Simulation summary

1. Cs3TlZn2Br8 (P-3m1): r²SCAN+rVV10 energy of formation -1.5 eV per atom
2. orthorhombic cesium lutetium copper selenide CsLu2Cu3Se5 (No. 63): r²SCAN+rVV10 density 7.14 g/cm³, energy above competing phases 6 meV/atom, cohesive energy 4.53 eV/atom
3. triclinic Ba3(VO)2(PO4)4 (No. 2), at 300 kelvin: r2SCAN lattice thermal conductivity within one 100 nm grain (a) 1.5 W/(m K), lattice thermal conductivity within one 100 nm grain (b) 0.83 W/(m K), lattice thermal conductivity within one 100 nm grain (c) 0.81 W/(m K)
4. orthorhombic rubidium mercury telluride RbHgTe (No. 44): r²SCAN+rVV10 field gradient Vzz (Te) -36.9 ×10²¹ V/m², field gradient's asymmetry (Te) 0.43
5. rhombohedral Sc-Mg-Pd-Ga compound ScMgPd4Ga2 (No. 166): r2SCAN quadrupole coupling size (Mg) 0.690 MHz, highest NQR line (Mg) 0.207 MHz, field gradient Vzz (Ga) 0.11 ×10²¹ V/m², field gradient's asymmetry (Ga) 0.00, quadrupole coupling size (Ga) 0.465 MHz, highest NQR line (Ga) 0.233 MHz
6. hexagonal titanium tantalum tin carbide TiTaSnC (No. 187): r2SCAN mean Bader basin volume (Ti) 9.8 Å³, mean Bader basin volume (Ta) 14.1 Å³, mean Bader basin volume (Sn) 24.2 Å³, mean Bader basin volume (C) 12.5 Å³
7. cubic Sc-Co-Bi compound Sc12Co6Bi (No. 204): r2SCAN nearest neighbours (Co–Co) 2.12 Å, nearest neighbours (Sc–Co) 2.42 Å, nearest neighbours (Sc–Bi) 3.26 Å
8. monoclinic PSe (100) (No. 14): r²SCAN+rVV10 surface ionization energy 5.7 eV
9. tetragonal strontium nickel aluminum germanide Sr2NiAl4Ge2 (No. 139): r2SCAN colour CIELAB (L*) 75, colour CIELAB (a*) 0.00, colour CIELAB (b*) -4, colour CIELAB (C*) 4
10. hexagonal TiSe2 (titanium(IV) selenide) (No. 186): HSE06 theoretical band gap 0.0 eV [experiment: TiSe2 (1T, normal state (1x1x1), P-3m1): band gap 0.08 eV (300 K, ARPES)]
11. hexagonal MoTe2 (molybdenum(IV) telluride) (No. 190): r²SCAN+D4 barrier to sliding 0.22 meV/Å², barrier to sliding, at the harder gap if there are two 0.22 meV/Å²
12. calcium manganese bromide Ca2MnBr6, two-dimensional (2D) nanosheet: r2SCAN lattice constant a 4.112 Å, lattice constant b 21.43 Å, height between the outermost atoms 3.195 Å